Compound  Space group  System  expt.  Method  Result
Heusler TiRu2Al  Fm-3m  -  -  r2SCAN  electron-phonon coupling constant λ 0.520; electrons' mean free path at 300 K 4.010 nm
tetragonal YC2  I4/mmm  -  band gap = 0 eV (CaC2 type (C11a), body-centred tetragonal, a metal, no gap)  r2SCAN  calculated band gap 0.00 eV
AcPdAu  P63/mmc  -  -  r2SCAN  resistivity at 300 K of a square wire 8 nm wide in r2SCAN 38.6 μΩ cm
cubic BaHg2In  Fm-3m  -  -  r2SCAN  density 9.23 g/cm³; cohesive energy 1.83 eV/atom; states at Fermi level 0.50 per eV per atom
trigonal GaBNP  P3m1  ε_biax = -1.5% in the (0001) plane  -  revPBE  hole mass (harmonic mean over directions) 0.397 m_e
L12 Cu3Al  Pm-3m  -  -  PBEsol  magnetic moment 0.00 μB per atom
triclinic Y2TaNbO8  P1  -  -  PBEsol  density 6.838 g/cm³; mean distance to the nearest neighbour 2.029 Å; lattice constant a 5.144 Å; lattice constant b 5.179 Å; lattice constant c 5.333 Å; mean distance from Nb to its 7 nearest neighbours 2.061 Å
monoclinic ferric orthophosphate  -  -  -  a learned potential, quasi-harmonic to first order, on a structure that the potential relaxed and DFT didn't  mean linear thermal expansion at 300 K by a learned potential 4.4 10⁻⁶/K; mean linear thermal expansion from 300 to 1000 K by a learned potential 6.0 10⁻⁶/K; mean Grüneisen parameter at 300 K by a learned potential 0.35; thermal pressure coefficient at 300 K by a learned potential 0.68 MPa/K
chalcopyrite copper aluminium disulphide  I-42d  (101) surface  -  r2SCAN  surface energy 0.63 J/m²
KCuZr(CN2)3  P63  -  -  r2SCANh  magnetic moment 0.00 μB per atom
tetragonal BaCuSeF  P4/nmm  -  band gap = 3.0 eV (optical measurement)  HSE06  calculated band gap 2.53 eV
orthorhombic Li2Ni3S4  Fmmm  -  -  PBE  magnetic moment 0.00 μB per atom
PdNi3Ge2Si2  Pm  -  -  PBE  formation energy -0.41 eV per atom
orthorhombic LaPdSn  Pnma  -  -  r2SCAN  formation energy -0.97 eV per atom
triclinic In3AlSe6  P1  -  -  GW (G₀W₀@r2SCAN)  calculated band gap 2.44 eV
rhombohedral Y2NS  R-3m  -  -  r2SCAN  density 5.24 g/cm³; energy above competing phases 9 meV/atom; cohesive energy 6.10 eV/atom; states at Fermi level 0.31 per eV per atom
orthorhombic CrSnO(BO3)  Pnma  -  -  r2SCAN  formation energy -2.22 eV per atom
trigonal Ra2MnReO6  P-3m1  -  -  r2SCAN  density 8.66 g/cm³; energy above competing phases 68 meV/atom; cohesive energy 5.44 eV/atom
trigonal CsSrAuHg3  P3m1  -  -  PBEsol  phonon-limited resistivity at 300 K along the best direction 43.28 μΩ cm; ratio of the highest to the lowest resistivity by direction 4.81; phonon-limited resistivity at 77 K by Ziman's formula 14.13 μΩ cm; rise of the phonon-limited resistivity with temperature at 300 K 0.34 % per K; Drude lifetime of the electrons at 300 K 6.0 fs; plasma energy in PBEsol 3.73 eV
cubic AgPb3  Pm-3m  -  -  PET-OMAD-S (machine-learned potential)  elastic Debye temperature 93.90 K
tetragonal CaFeGe  P4/nmm  -  -  r2SCAN  largest atomic moment 2.87 μB; magnetisation 0.00 T; size of the spin polarisation at Fermi level 0.0 %; lead of parallel spins over the best other order -171.6 meV per magnetic atom
tetragonal Ti2RhCu  P4mm  -  -  PET-OMat-S (machine-learned potential)  lowest optical phonon at the zone centre (negative if imaginary) 144.2 cm⁻¹
monoclinic NaPbTiRuO6  Cm  -  -  r2SCAN+rVV10  density 6.84 g/cm³; cohesive energy 5.29 eV/atom
ZnAl  P4/nmm  no spin  -  r2SCAN  volume 15.2 Å³ per atom